Calculated properties

TiMo4Al [C2/m] (+1.5% axial strain in the [001] direction) was studied in r²SCAN, where its density of states within about 0.2 eV of the Fermi level equals 0.775 states/eV per atom, its energy relative to the unstrained cell equals 2.590 meV/atom and its uniaxial stress, positive in tension equals 3.656 GPa.

Within HSE03, SrCoHgGa2 [P4/mmm] is found to have a density of states within about 0.2 eV of the Fermi level of 0.464 states/eV per atom.

SnRe2S5Te [P3m1] was studied in HSE06+D3(BJ), where its density of states within about 0.2 eV of the Fermi level equals 0.264 states/eV per atom.

ordered Mg0.875Zn0.125 [P-6m2] was studied in LDA (remark: doubtful: the k-mesh, or the interpolation on it, may be too coarse), where its density of states within about 0.2 eV of the Fermi level equals 0.327 states/eV per atom.

Within r²SCAN, Sr2NbO4 [I4/mmm] (at a pressure of 10 GPa) is found to have a density of states within about 0.2 eV of the Fermi level of 0.378 states/eV per atom.

Within AM05, ScPtPd2 [P4/mmm] is found to have a density of states within about 0.2 eV of the Fermi level of 0.757 states/eV per atom and a mean Fermi velocity of 3.587 10⁵ m/s.

Within rev-vdW-DF2, Sr2CdGeN [P21/m] (in the unit cell of Sr2ZnGeN) is found to have a density of states within about 0.2 eV of the Fermi level of 0.422 states/eV per atom.

V3Cu [Cmmm] (at a pressure of 5 GPa) was studied in HSE06, where its density of states within about 0.2 eV of the Fermi level equals 0.628 states/eV per atom and its mean Fermi velocity equals 4.429 10⁵ m/s.

Within MS-PBEl, NbPt3 [Pmmn] (biaxial ε_∥ = +0.5%, (001) plane) is found to have a density of states within about 0.2 eV of the Fermi level of 0.604 states/eV per atom.

A (110)-oriented surface of HfNbMn2 [Fm-3m] (4.3 Å thick) was studied in mBEEF, where its density of states within about 0.2 eV of the Fermi level equals 0.918 states/eV per atom, its spin polarisation near the Fermi level equals -18.97 % and its largest spin moment on one atom equals 2.755 μB.

Within optB88-vdW, ScFeO3 [Amm2] (remark: not the ground state) is found to have a density of states within about 0.2 eV of the Fermi level of 0.370 states/eV per atom, a spin polarisation near the Fermi level of -42.19 % and a largest spin moment on one atom of 3.386 μB. Experimentally, ScFeO3 (R3c) has an ordered moment of 3.71 μB (for Fe, roughly, at 5 K).

Within MGGAC, B2 MnNi [Pm-3m] is found to have a density of states within about 0.2 eV of the Fermi level of 0.414 states/eV per atom, a mean Fermi velocity of 5.258 10⁵ m/s, a spin polarisation near the Fermi level of -30.64 % and a largest spin moment on one atom of 3.863 μB.

Within TM, TaNb2Si2 [P4/mbm] ((110) plane strained biaxially by +1.6%, remaining dimensions unchanged) is found to have a density of states within about 0.2 eV of the Fermi level of 0.619 states/eV per atom.

Ni2AgRu4 [Imm2] was studied in PBEsol, where its density of states within about 0.2 eV of the Fermi level equals 0.994 states/eV per atom.

NaCrF6 [Fm-3m] was studied in PBEsol (remark: doubtful: the average over energy may be far from the value at the Fermi level itself, and can even change the other way), where its density of states within about 0.2 eV of the Fermi level equals 0.972 states/eV per atom.

Ti2S [P63/mmc] was studied in r²SCAN, where its density of states within about 0.2 eV of the Fermi level equals 0.657 states/eV per atom.